DFT results

Within r2SCAN+rVV10, the (10-13) surface plane of omega-tungsten diboride is found to have a surface energy of 2.84 J/m2.
Within DFT-HSE06, tetragonal Hg2SnSe4 (I-4, tetragonal) is found to have a computed least direct gap of 1.01 eV and a computed band gap with spin-orbit coupling of 0.87 eV.
orthorhombic PtCu2 (Immm, orthorhombic) was studied in DFT (LDA), where its density of states within about 0.2 eV of the Fermi level equals 0.400 states/eV per atom and its mean Fermi velocity equals 6.610 10⁵ m/s.
AuMn (Pm-3m) was studied in DFT-PBE (remark: not the ground state), where its computed band gap equals 0.00 eV. Experimentally, AuMn (phase not stated) has a band gap of 0 eV (metallic, no gap).
Within DFT-r2SCAN, orthorhombic Mo2CoNi (Pmmm, orthorhombic) is found to have a formation energy of 0.10 eV/atom.
CdInV2O6 (Pmn21) was studied in DFT-r2SCAN, where its volume equals 10.7 Å³/atom.
Within DFT-PBE, tetragonal Th6IrAl2 (I4/m, tetragonal) is found to have a magnetic moment of 0.00 μB/atom.
The (211) surface plane of rock-salt manganese monotelluride was studied in r2SCAN+rVV10 (remark: perhaps lowered by a distortion), where its surface energy equals 0.58 J/m2.
Within r2SCAN+U, ZnMn4O5 (I-4) is found to have a largest altermagnetic splitting of 0.15 eV, a mean altermagnetic splitting of 0.019 eV and a lead of the best altermagnetic order over the best other of 1.3 meV per magnetic atom.
Within r2SCAN+rVV10, rhombohedral MnThI6 (R3, rhombohedral) is found to have a largest atomic moment of 4.55 μB, a magnetisation of 0.00 T and a lead of parallel spins over the best other order of -1 meV per magnetic atom.
hcp Sc (P63/mmc) (-1.5% uniaxial strain along [0001]) was studied in DFT-PBEsol, where its lowest optical phonon at the zone centre (negative if imaginary) equals 141.5 cm⁻¹, its resistivity from phonons at 300 K (in the basal plane) equals 58.48 μΩ cm, its resistivity from phonons at 300 K (along c) equals 22.43 μΩ cm, its electron-phonon coupling constant λ equals 0.486 and its electrons' mean free path at 300 K equals 2.449 nm. Measurements on unstrained Sc (P63/mmc) find a resistivity of 70.9 μΩ cm (in the basal plane, 295 K, handbook value). Measurements on unstrained Sc (α, hcp, P63/mmc) find a resistivity of 28.7 μΩ cm (along c, 298 K).
rhombohedral Li4ZnF6 (R3, rhombohedral) was studied in DFT-r2SCAN, where its volume equals 9.2 Å³/atom.
CdCl2-type manganous chloride was studied in r2SCAN+U+rVV10, where its magnetic moment equals 0.00 μB/atom.
tetragonal U2Co2In (P4/mbm, tetragonal) was studied in DFT-r2SCAN, where its density equals 12.56 g/cm³, its energy above competing phases equals 97 meV/atom, its cohesive energy equals 4.63 eV/atom and its states at Fermi level equals 1.20 per eV per atom.
hexagonal Na6LiS3Br (P6_3mc, hexagonal) was studied in DFT-r2SCAN, where its formation energy equals -1.35 eV/atom.
orthorhombic barium carbodiimide (BaCN2) (Immm, orthorhombic) was studied in DFT-HSE06, where its computed band gap equals 4.40 eV.